DFT results

In experiments on Sn2RbBr5 (I4/mcm), the optical gap is 3.08 eV (powder, 295 K, diffuse reflectance).
Q: What does HSE06 give for Sn₂RbBr₅ in I4/mcm?
A: The theoretical lowest direct bandgap is 3.33 eV.